* Pt₂VS₆ (P1̄), at 300 K: r²SCAN+rVV10 cubic forces at classical thermal displacements percent of harmonic 16, four phonon percent of heat carrying phonons scattering 6, tunnelling percent of conductivity 11
* YAgSb₂ (P4/nmm): DFT-r2SCAN (remark: metallic, and in good metals electrons carry most of the heat) electronic thermal conductivity by Wiedemann Franz at 300 K 30 W/(m K), bulk over shear modulus 2.17, longitudinal sound speed 3.91 km/s, transverse sound speed 2.09 km/s, mean sound speed 2.34 km/s, Debye temperature 239 K, minimum lattice thermal conductivity 0.53 W/(m K)
* Y₃Zn₂ (P4/mmm): DFT-r2SCAN wavelength (dip in reflectance) 400 nm, reflectance (dip in reflectance) 46 %
* polar orthorhombic HfO₂ (Pca2₁), complex of F substituting for O and a vacant Hf site: DFT-r2SCAN (remark: F_O–v_Hf(+1) can rearrange into a lower defect; the host may rearrange around F_O–v_Hf(+1); the host may rearrange around F_O–v_Hf(0); F_O–v_Hf can rearrange into a lower defect) transition level above valence band (+1/0) 0.29 eV
* Ni₂FeO₂(BO₃) ludwigite, (001) surface, terminated by half a plane of Ni₃O₄, with NiFe₂O₆B₂ beneath, from the bulk band edges: r²SCAN+U surface electron affinity 4.1 eV
* AuAlSe2 (I-42d): DFT-HSE06 volume 24 Å³ per atom
* Bi₂Al₄O₉ (Pbam), interstitial O: r²SCAN with HSE06 band edges (remark: further charges may be stable) unpaired electrons (charge 0) 0.00, unpaired electrons (charge -1) 1, unpaired electrons (charge -2) 0.00
* Ni₅Pt (P6̄2m): DFT-r2SCAN volume 11 Å³ per atom
* Ir₂ZrGe (Cmcm): DFT-r2SCAN field gradient Vzz (Zr) 3.76 ×10²¹ V/m², field gradient's asymmetry (Zr) 0.43, quadrupole coupling size (Zr) 16.0 MHz, highest NQR line (Zr) 4.65 MHz, field gradient Vzz (Ge) 3.21 ×10²¹ V/m², field gradient's asymmetry (Ge) 0.50
* LuAlO₃ (Pnma), at 600 K: DFT-r2SCAN median free path (heat carriers) 32 nm, median speed (heat carriers) 3.2 km/s, median lifetime (heat carriers) 8.5 ps
* NiCr₅S₈ (P1̄): DFT-r2SCAN elastic constant (C24) -9.4 GPa, elastic constant (C25) -4.9 GPa, elastic constant (C26) 1.4 GPa, elastic constant (C34) 3.3 GPa, elastic constant (C35) -11.0 GPa, elastic constant (C36) -0.4 GPa
* SrMgAs₂O₇ (P2₁/c): a hybrid's calculation of manganese's light (HSE06 ΔSCF on r²SCAN+U's structure, scaled to measurement) energy of Mn²⁺'s emission 1.762 eV